Measured properties

MgPH16NO10 (Pmn21, 58 atoms per cell, diffraction) | measured | cell volume V 479.2 Å³, or 8.26 Å³ per atom
Y2Ti2S2O5 (I4/mmm, 22 atoms per cell, powder diffraction) | measured | cell volume V 324.1 Å³, or 14.73 Å³ per atom
C5H6NO4S (P-1, 34 atoms per cell, diffraction) | measured | cell volume V 358.1 Å³, or 10.53 Å³ per atom
Lu (P63/mmc, 2 atoms per cell, diffraction) | measured | cell volume V 58.99 Å³, or 29.50 Å³ per atom
LaAl2 (MgCu2 type, Fd-3m, 24 atoms per cell) | measured | cell volume V 537.4 Å³, or 22.39 Å³ per atom
Cs4Hf3Se14 (C2/c, 84 atoms per cell, 153 K, diffraction) | measured | cell volume V 2666 Å³, or 31.74 Å³ per atom
CeP (NaCl type, Fm-3m, 8 atoms per cell) | measured | cell volume V 206.3 Å³, or 25.79 Å³ per atom
Pr2O3 (A-type (hexagonal La2O3 type), P-3m1, Z = 1) | measured | cell volume V 77.02 Å³, or 15.40 Å³ per atom
NaCa4B3O9 (Ama2, 68 atoms per cell, 295 K, diffraction) | measured | cell volume V 781.7 Å³, or 11.50 Å³ per atom
ThRe4Si2 (Pnnm, 28 atoms per cell, diffraction) | measured | cell volume V 466.2 Å³, or 16.65 Å³ per atom
Fe3Mo3N (Fd-3m, 112 atoms per cell, powder X-ray diffraction) | measured | cell volume V 1359 Å³, or 12.14 Å³ per atom
In2Si2Pb2O9 (Pna21, 60 atoms per cell, diffraction) | measured | cell volume V 840.4 Å³, or 14.01 Å³ per atom